Simulation summary

r2SCAN meta-GGA gives Pd6CuSn (space group P4/mmm, No. 123) a mean imaginary dielectric constant ε₂ due to interband transitions at wavelengths of 800 to 2500 nm of 39. DD-r²SCANH predicts that ScAs3S6 (space group R3m, No. 160) has a theoretical lowest direct band-gap energy E_dir of 1.484 eV. r2SCAN meta-GGA gives the (110) surface of ZnSiAsP (space group I212121) (ending in ZnSiAs2 over ZnSiP2, from the bulk band edges) a surface ionization energy of 5.39 eV. r²SCAN with HSE06 band edges predicts that crystalline Nb3Zr/HfSiO4, interfacial oxygen 4.5 nm⁻² (remark: a learned potential made the glass; doubtful) has a φBp of 4.734 eV. r²SCAN+U with independent particles and r²SCAN+U's gap, where absorption reaches 1 per μm gives NaFeO2 (space group P41212, No. 92) (remark: by direct transitions alone, 0.05 eV above the indirect gap) a threshold energy hν for an absorption coefficient of 1 per micron of 3.57 eV. B3PW91 predicts that NaAlS2 (space group I-4m2, No. 119) has a theoretical lowest direct band-gap energy E_dir of 4.412 eV. r²SCAN+U predicts that VO2 (space group P-1, No. 2) has an incompressibility of 130 GPa. As measured, VO2 (monoclinic M1, P21/c) has a bulk modulus of 194 GPa (single crystal, 300 K, single-crystal XRD equation of state). r²SCAN+rVV10 gives Y2AgAuSe4 (space group P-6m2, No. 187) (remark: has imaginary modes; without LO-TO splitting) a top zone-centre optical mode of 267 1/cm. r²SCAN + SOC gives electrons in LaAgSeS (space group R-3m) a S (300 K, doping 1e+18 cm⁻³) of -419 μV/K, a S (300 K, doping 1e+19 cm⁻³) of -229 μV/K, a S (300 K, doping 1e+20 cm⁻³) of -88 μV/K and a S (300 K, doping 1e+21 cm⁻³) of -42 μV/K. DFT (PBEsol) gives Ca2SSe (space group R-3m, No. 166) ((0001) plane strained biaxially by +0.75%) a static dielectric constant ε0 of 12.1. r2SCAN meta-GGA gives Hf4O2AsTe (space group P-6m2, No. 187) a volume of 16.5 A^3/atom. r2SCAN meta-GGA gives spinel Na2WO4 an electronic dielectric permittivity εel (r2SCAN meta-GGA) of 2.73.